r2SCAN run on LaPdCuAl in R3m finished: plasma energy = 4.93 eV, vF,rms = 5.53 ×10⁵ m/s, bulk resistivity × electron mean free path = 12.8 ×10⁻¹⁶ Ω m², lowest free-carrier plasma energy = 3.12 eV, maximum plasma frequency = 5.62 eV, best-axis ρλ = 10.2 ×10⁻¹⁶ Ω m²
r2SCAN with HSE06 band edges run on In6MoO12 in R-3, Mo vacancy finished: number of unpaired electrons in the +4 charge state = 0.00, number of unpaired electrons in the +3 charge state = 1, number of unpaired electrons in the +2 charge state = 0.00, number of unpaired electrons in the 0 charge state = 0.00, number of unpaired electrons in the -1 charge state = 1, number of unpaired electrons in the -2 charge state = 0.00
r2SCAN run on CePtSi2 in Cmcm finished: maximum local magnetic moment = 0.87 μB, saturation magnetic polarisation Js = 0.00 T, magnitude of the spin polarisation of the Fermi-level density of states = 0.00 %, E(lowest non-FM order) − E(FM) = -7 meV per magnetic atom; vs experiment: ordered moment 0.45 μB (CeNiGe2-type orthorhombic, powder, for Ce, 0.3 K, neutron diffraction)
HSE06 run on InAu2Sb in Pm, -0.75% axial strain in the [010] direction (remark: doubtful: it relaxed to a cell whose proportions differ from the given one's by over 8%) finished: electronic DOS in a window of about ±0.2 eV centered on the Fermi energy = 0.319 states/eV per atom, avg. Fermi velocity vF = 10.32 10⁵ m/s, E(ε) − E(0) = 0.226 meV atom⁻¹, longitudinal stress in uniaxial tension (+) or compression (−) = -0.303 GPa
r2SCAN run on PrErS3 in P21/m (remark: 4f levels left out) finished: ΔE_hull = 0.0 meV atom⁻¹, crystal density = 5.80 g cm⁻³
r2SCAN run on Mg5Ni9P7 in P-6 finished: bulk modulus K = 145 GPa
r2SCAN+D3(BJ) run on SeICl in P1 finished: volume = 36.6 Å³ per atom
HSE06 run on glassy Zr33.33O66.67, substitutional Rh impurity at the Zr site (remark: this method missed its lab check; a learned potential made the glass) finished: σ[ε_vert(-3→-2) − E_VBM] over sites = 0.38 eV
PBEsol run on Li2MgCdBiSb in Pmm2 finished: electron effective mass = 0.03 m_e
r2SCAN run on BaAu3Ge in P4/nmm, (100) slab, terminated by 2 Au over BaAuGe finished: work function φ = 4.61 eV
r2SCAN+U run on ZnCo3Fe7GeO16 in Cm finished: net magnetic moment μ = 1.11 Bohr magnetons per atom
r2SCAN+rVV10 run on SrCl2(111) on a Mg2Sn(111) substrate finished: work of separation = 0.543 J m⁻², shortest nearest-neighbour distance across the interface = 2.50 Å, dipole-induced potential shift at the interface = -0.432 eV
optB86b-vdW run on Zr2MnZn3 in R-3m finished: net magnetic moment μ = 0.00 Bohr magnetons per atom
HSE06 run on Cu3IrGa8 in Pm-3m finished: bulk modulus K = 90 GPa
r2SCAN+DMFT at 600 K with a fixed double counting run on Li2Ti5Se8 in C2/m, double counting: fixed, bands: r2scan, kelvin: 600 finished: spectral weight on magnetic ions normalised to the total at the poorer edge of the DMFT energy gap, assigned 0 if there is no gap or a broad band sets it = 0.00 %
HSE06 run on Ba2PmPaAs4 in P2/m (remark: 4f levels left out) finished: calculated band gap Eg = 0.39 eV
r2SCAN run on Ba2MnZrS6 in P21/c finished: density of states at the Fermi level = 0.11 per eV per atom
HSE06 run on AgPdInO4 in Imma finished: calculated direct gap Eg^dir = 1.54 eV, calculated band gap including spin-orbit coupling = 1.34 eV
r2SCAN+rVV10 run on CsLiHg2Cl6 in R-3 finished: Cs 5p orbital occupancy per atom = 6.0, cesium 5p band centre (filled states only, valence band top at zero) = -6.43 eV, Hg 5d orbital occupancy per atom = 10, mercury 5d band centre (filled states only, valence band top at zero) = -5.02 eV, Cl 3p orbital occupancy per atom = 5.6, chlorine 3p band centre (filled states only, valence band top at zero) = -1.50 eV
r2SCAN+rVV10 run on NiSi(001) on a Co2Si(001) substrate finished: work of separation = 3.96 J m⁻², shortest nearest-neighbour distance across the interface = 2.19 Å, Φ(film) − Φ(substrate) = -0.23 eV
r2SCAN run on CaTe3O8 in C2/c, at 600 K finished: phonon thermal conductivity (κph) = 2.3 W/(m·K), kL (no isotope scattering) = 2.3 W/(m·K), κ_lat (grain size 100 nm) = 1.9 W/(m·K), lattice heat diffusivity = 0.79 mm²/s, isochoric heat capacity Cv = 2.85 MJ/(m³ K), heat-capacity-weighted anharmonic phonon linewidth as a percentage of frequency = 3.9
r2SCAN run on LiYAuGa in F-43m finished: nearest-neighbour Li–Ga distance = 2.87 Å, nearest-neighbour Li–Y distance = 2.87 Å, nearest-neighbour Y–Au distance = 2.87 Å
HSE06 + spin-orbit coupling run on BaAuSe3 in P21/m, holes finished: thermopower at 600 K for a doping level of 1e+18 cm⁻³ = -1 uV/K, thermopower at 600 K for a doping level of 1e+19 cm⁻³ = -1 uV/K, thermopower at 600 K for a doping level of 1e+20 cm⁻³ = -1 uV/K, thermopower at 600 K for a doping level of 1e+21 cm⁻³ = -7 uV/K
r2SCAN run on HfTi5Cr6Ge6 in P21/m, (011) slab finished: work function φ = 4.18 eV
r2SCAN run on Rh2MnIn in P4/mmm finished: net magnetic moment μ = 1.17 Bohr magnetons per atom
r2SCAN run on Ba2Ag3In2 in Cmcm finished: bulk modulus K = 40 GPa
r2SCAN run on Hf2Fe in Fd-3m (remark: metallic, and in good metals electrons carry most of the heat) finished: bulk modulus divided by modulus of rigidity = 2.26, longitudinal sound velocity vL = 3.94 km s⁻¹, transverse sound velocity = 2.08 km s⁻¹, vm = 2.33 km s⁻¹, Debye characteristic temperature = 263 K, theoretical minimum κL = 0.65 W/(m·K)
r2SCAN run on Zr5CuZn4 in P4/mmm finished: 400–700 nm absorption cross section per volume of a sphere in water in the small-particle limit = 14 μm²/μm³, 700–1350 nm absorption cross section per volume of a sphere in water in the small-particle limit = 5.0 μm²/μm³
r2SCAN run on LiIrF6 in R-3 finished: nearest-neighbour Ir–F distance = 1.89 Å, nearest-neighbour Li–F distance = 2.01 Å
HSE06 run on BaCoN3 in Cmcm finished: calculated band gap Eg = 0.00 eV
r2SCAN run on RbSrRhF6 in Imma finished: average Bader volume of Rb = 27.5 Å^3, average Bader volume of Sr = 16.7 Å^3, average Bader volume of Rh = 12.3 Å^3, average Bader volume of F = 15.6 Å^3
PET-OMat-S (machine-learned potential) run on TiNbMo3Al3 in Pmm2 finished: enthalpy of formation = -0.21 eV/atom